Computed values

Crystal & Space group & System & experimental value & Functional & Remark & Result \\
\hline
dibarium trisilicate & P2$_1$/c & - & volume 15.64 Å³/atom (diffraction) & DFT (r2SCAN) & - & average volume per atom 16 Å³/atom \\
Y$_3$Zn & P4/mmm & - & - & DFT (PBEsol) & - & lowest ω$_{opt}$(Γ) (< 0 if imaginary) 99.98 cm-1; phonon-limited in-plane resistivity ρ$_{ab}$ at 300 K 50.81 micro-ohm cm; phonon-limited electrical resistivity ρ$_c$ at 300 K 92.57 micro-ohm cm; electron-phonon mass enhancement parameter λ 0.508; electron MFP at 300 K 2.964 nm \\
Mg$_2$Pd$_5$Au & Pbam & - & - & DFT (r2SCAN) & - & L* value 79; colour parameter a* 2; CIE b* -2; C* (CIELAB color) 3 \\
V3SBr7 & Cm & - & - & r2SCAN+U+rVV10 & - & closest V–S contact distance 2.34 Å; closest V–Br contact distance 2.52 Å \\
Cs$_4$Ag$_2$WSiS$_8$ & C2 & - & - & hybrid DFT (HSE06) & - & average volume per atom 33 Å³/atom \\
C8H8Cl2CoN4 & I4122 & - & - & r2SCAN+rVV10 shifted to the HSE06 gap & - & long-wavelength index of refraction 1.73; ε$_{inf}$ 3.00; refractive index at 589 nm 1.77; long-wavelength birefringence 0.013; double refraction for 589 nm light 0.016; Abbe coefficient 30 \\
ordered Hf$_{0.25}$Zr$_{0.25}$Ti$_{0.5}$NiGe & Pm & +3.38% shear strain between [010] and [001] & - & DFT (PBEsol) & - & lowest ω$_{opt}$(Γ) (< 0 if imaginary) 111.2 cm-1 \\
wolframite-type scandium tantalate & P2/c & -1% uniaxial strain along [010] & - & hybrid DFT (HSE06) & - & average volume per atom 12 Å³/atom \\
CsCl-type ScAu & - & - & formation enthalpy -152 kJ/mol & r2SCAN+D4 & - & ΔH$_f$ -0.9 eV atom⁻¹ \\
inverse perovskite Sr$_3$SnO & - & hydrogen at an interstitial site (H$_\text{i}$) & - & r2SCAN+rVV10 with HSE06 band edges & further charges may be stable & (+1/-1) transition level above the valence band 0.09 eV; (+1/-1) transition level below the conduction band 0.07 eV \\
La$_2$Pt$_2$Bi & P4/mbm & - & - & r2SCAN+rVV10 & - & B$_0$ 92 GPa \\
NaAgCuAuS2 & P2/c & - & - & DFT (r2SCAN) & - & magnetic moment per atom 0.0 μB per atom \\